DFT results

LiSc3Zr4Tc16 [P3m1]
functional: r2SCAN
mass density: 8.58 g/cm³
energy relative to competing phases: 43 meV atom⁻¹
E_coh per atom: 5.96 eV per atom
N(EF): 1.04 per eV per atom

NbFe2Rh3 [P-4m2, no. 115]
functional: r2SCAN
mass density: 10.37 g/cm³
energy relative to competing phases: 44 meV atom⁻¹
E_coh per atom: 5.69 eV per atom
N(EF): 0.59 per eV per atom

CoTiO3 [R-3, no. 148]
functional: PBEsol
remark: not the ground state
mass density: 5.179 g/cm³
average nearest-neighbor distance: 1.906 angstrom
lattice constant a: 5.018 angstrom
cell parameter along the c axis: 13.66 angstrom
average Co-site bond length (4 nearest neighbors): 2.028 angstrom
measured: density 4.986 g/cm³ (X-ray), a = 5.06, c = 13.892 Å (single crystal, 100 K, single-crystal X-ray diffraction)

amorphous Ti58Ta42 oxide
functional: r2SCAN+rVV10
remark: a learned potential made the glass
ρ: 5.849 g/cm³
E: 105.908 GPa
cation coordination number (mean): 5.731
avg. bond length: 1.956 angstrom
ΔE_form: -3.165 eV per atom

NiSbSn [R-3m]
functional: PBEsol
mass density: 8.093 g/cm³
average nearest-neighbor distance: 2.662 angstrom
lattice constant a: 4.489 angstrom
cell parameter along the c axis: 21.11 angstrom
average Ni-site bond length (8 nearest neighbors): 2.713 angstrom

Ba6Ru2N6O [R-3, no. 148]
functional: r2SCAN
mass density: 5.772 g/cm³
average nearest-neighbor distance: 2.229 angstrom
lattice constant a: 8.073 angstrom
cell parameter along the c axis: 17.22 angstrom
average nearest-neighbor distance around Ru (CN = 3): 1.811 angstrom

BaAl4 [I4/mmm, no. 139]
functional: r2SCAN
mass density: 3.45 g/cm³
energy relative to competing phases: -106 meV atom⁻¹
E_coh per atom: 3.56 eV per atom
N(EF): 0.23 per eV per atom
measured: density 3.54 g/cm³ (X-ray density)

Sr2MgN2 [Ibam, no. 72]
functional: r2SCAN
remark: elastically unstable
mass density: 4.43 g/cm³

CsSO3F [P2_1/c, no. 14]
functional: r2SCAN+rVV10
mass density: 3.60 g/cm³
energy relative to competing phases: -116 meV atom⁻¹
E_coh per atom: 4.22 eV per atom

Pr2TeSe2 [I-42d, no. 122]
functional: r2SCAN+rVV10
mass density: 6.51 g/cm³
energy relative to competing phases: 55 meV atom⁻¹

SrCrN3 [Cmcm]
functional: r2SCAN
mass density: 4.33 g/cm³

CsVOF4 [Pnma]
functional: r2SCAN
mass density: 3.77 g/cm³

Hf2TaC [C2/m, no. 12], non-spin-polarized
functional: r2SCAN
mass density: 13.55 g/cm³
E_coh per atom: 7.60 eV per atom
N(EF): 0.753 per eV per atom

Cd2NiMnO4 [P2/c, no. 13]
functional: r2SCAN+U
mass density: 7.26 g/cm³
energy relative to competing phases: 52 meV atom⁻¹

Ti2O2N [C2/m, no. 12]
functional: r2SCAN
mass density: 4.44 g/cm³
energy relative to competing phases: 29 meV atom⁻¹
E_coh per atom: 6.71 eV per atom
N(EF): 0.28 per eV per atom

amorphous Co0.76Zr0.11B0.13
functional: r2SCAN
remark: a learned potential made the glass
ρ: 8.24 g/cm³